DFT results

With PET-OMAD-S (machine-learned potential), we obtain for rock-salt lithium fluoride a shear modulus (Hill average) of 56.23 GPa, a Young's modulus (Hill average) of 138.4 GPa, an elastic constant C11 of 143.2 GPa, an elastic constant C12 of 56.67 GPa, an elastic constant C44 of 67.00 GPa and a Poisson's ratio (Hill average) of 0.230. In experiments on it, the shear modulus is 45 GPa, the Young's modulus is 118.64 GPa (NaCl structure, polycrystal, 298 K, Voigt-Reuss-Hill average of single-crystal constants, from single-crystal elastic constants), the C11 is 111.2 GPa (single crystal, 300 K), the C12 is 42 GPa (rock-salt, single crystal, 293 K), the C44 is 63.6 GPa (single crystal, 298 K, adiabatic) and the Poisson's ratio is 0.225.

Calculations on Heusler ScPd2Sn with GGA-PBEsol (remark: without LO-TO splitting) yield a top optical phonon of 211 cm⁻¹.

Calculations on Ra2NiPt (space group P-3m1) with r2SCAN meta-GGA yield a net moment of 0.00 μB per atom.

With r2SCAN meta-GGA, we obtain for Rb2NaInF6 (space group No. 225) a volume of 16.2 Å³ per atom.

Calculations on BaLaCoO4 (space group P21) with r2SCAN+U yield a net moment of 0.00 μB per atom.

With DFT-LDA, we obtain for a sheet of ZrTiSe4 (space group P2/m) (1 layer) a cleavage energy of 0.27 J/m².

Calculations on a neutral Se monovacancy in Pb3SSe2 (space group No. 71) (supercell of 30 atoms) with HSE06 hybrid DFT (remark: doubtful) yield a calculated widest gap near the Fermi level of 0.774 eV and a calculated gap between filled and empty levels of 0.774 eV.

With r2SCAN+U, we obtain for LiMn5O6 (space group No. 12) a density of 5.05 g/cm³, an energy above competing phases of 19 meV/atom and a states at Fermi level of 0.21 per eV per atom.